crystal & symmetry & theory & remark & result & expt. \\
\hline
ZnMnF5 & C2/c & r²SCAN+U & elastically unstable & elastic stiffness constant C46 12.3 GPa & - \\
Sr8Sb5I & I-4 & r²SCAN+rVV10 & - & elastic stiffness constant C11 70.6 GPa; elastic stiffness constant C12 15.1 GPa; elastic stiffness constant C13 14.8 GPa; elastic stiffness constant C33 73.0 GPa; elastic stiffness constant C44 18.2 GPa; elastic stiffness constant C66 17.9 GPa & - \\
Fe3Al4 & C2/m & r²SCAN & - & elastic stiffness constant C11 233 GPa; elastic stiffness constant C12 85.5 GPa; elastic stiffness constant C13 87.4 GPa; elastic stiffness constant C22 227 GPa; elastic stiffness constant C23 81.9 GPa; elastic stiffness constant C33 219 GPa & - \\
LaCoNiAs2 & P4/nmm & r²SCAN & - & elastic stiffness constant C11 218 GPa; elastic stiffness constant C12 76.4 GPa; elastic stiffness constant C13 92.5 GPa; elastic stiffness constant C33 213 GPa; elastic stiffness constant C44 74.7 GPa; elastic stiffness constant C66 48.3 GPa & - \\
PbMo6Se8 & R-3 & r²SCAN & - & elastic stiffness constant C11 78.6 GPa; elastic stiffness constant C12 50.2 GPa; elastic stiffness constant C13 41.2 GPa; elastic stiffness constant C33 170 GPa; elastic stiffness constant C44 25.9 GPa; elastic stiffness constant C14 4.0 GPa & - \\
Ba2Cu2F7 & P-1 & r²SCAN & - & elastic stiffness constant C11 43.0 GPa; elastic stiffness constant C12 38.4 GPa; elastic stiffness constant C13 28.0 GPa; elastic stiffness constant C22 87.1 GPa; elastic stiffness constant C23 36.2 GPa; elastic stiffness constant C33 61.1 GPa & - \\
YNi9Si3 & C2/m & r²SCAN & - & elastic stiffness constant C44 105 GPa; elastic stiffness constant C55 64.2 GPa; elastic stiffness constant C66 71.6 GPa; elastic stiffness constant C15 -6.0 GPa; elastic stiffness constant C25 -19.2 GPa; elastic stiffness constant C35 9.0 GPa & - \\
Mo3RhB3 & Cmcm & r²SCAN & - & elastic stiffness constant C44 196 GPa; elastic stiffness constant C55 211 GPa; elastic stiffness constant C66 213 GPa & - \\
Zr2Ni2Si3 & Cmcm & r²SCAN & - & elastic stiffness constant C44 101 GPa; elastic stiffness constant C55 130 GPa; elastic stiffness constant C66 94.0 GPa & - \\
KCa2(HPO4)(H2PO4)3·2H2O & P1 & r²SCAN & - & elastic stiffness constant C24 -9.2 GPa; elastic stiffness constant C25 5.6 GPa; elastic stiffness constant C26 -11.1 GPa; elastic stiffness constant C34 -3.2 GPa; elastic stiffness constant C35 0.4 GPa; elastic stiffness constant C36 7.5 GPa & - \\
ScGeSbO6 & P4_2nm & r²SCAN & - & elastic stiffness constant C11 285 GPa; elastic stiffness constant C12 177 GPa; elastic stiffness constant C13 145 GPa; elastic stiffness constant C33 462 GPa; elastic stiffness constant C44 112 GPa; elastic stiffness constant C66 217 GPa & - \\
YPd12In3 & P4/mmm & r²SCAN & - & elastic stiffness constant C11 180 GPa; elastic stiffness constant C12 136 GPa; elastic stiffness constant C13 143 GPa; elastic stiffness constant C33 178 GPa; elastic stiffness constant C44 73.3 GPa; elastic stiffness constant C66 67.4 GPa & - \\
MnAl2Br2Cl6 & C2/m & r²SCAN+U+rVV10 & - & elastic stiffness constant C11 16.7 GPa; elastic stiffness constant C12 8.3 GPa; elastic stiffness constant C13 5.3 GPa; elastic stiffness constant C22 11.0 GPa; elastic stiffness constant C23 3.6 GPa; elastic stiffness constant C33 42.0 GPa & - \\
ordered CaMg0.5Zn1.5Al2 & P-4m2 & r²SCAN & - & elastic stiffness constant C11 82.0 GPa; elastic stiffness constant C12 50.7 GPa; elastic stiffness constant C13 42.6 GPa; elastic stiffness constant C33 102 GPa; elastic stiffness constant C44 45.8 GPa; elastic stiffness constant C66 46.2 GPa & - \\
zircon-type TmVO4 & - & r²SCAN & - & elastic stiffness constant C11 279 GPa; elastic stiffness constant C12 57.2 GPa; elastic stiffness constant C13 94.9 GPa; elastic stiffness constant C33 338 GPa; elastic stiffness constant C44 51.8 GPa; elastic stiffness constant C66 22.6 GPa & C66 = 16 GPa (quoted from Melcher) \\
V5W3O20 & P1 & r²SCAN+U & - & elastic stiffness constant C44 36.7 GPa; elastic stiffness constant C55 57.9 GPa; elastic stiffness constant C66 56.2 GPa; elastic stiffness constant C14 -0.6 GPa; elastic stiffness constant C15 -0.2 GPa; elastic stiffness constant C16 -0.1 GPa & - \\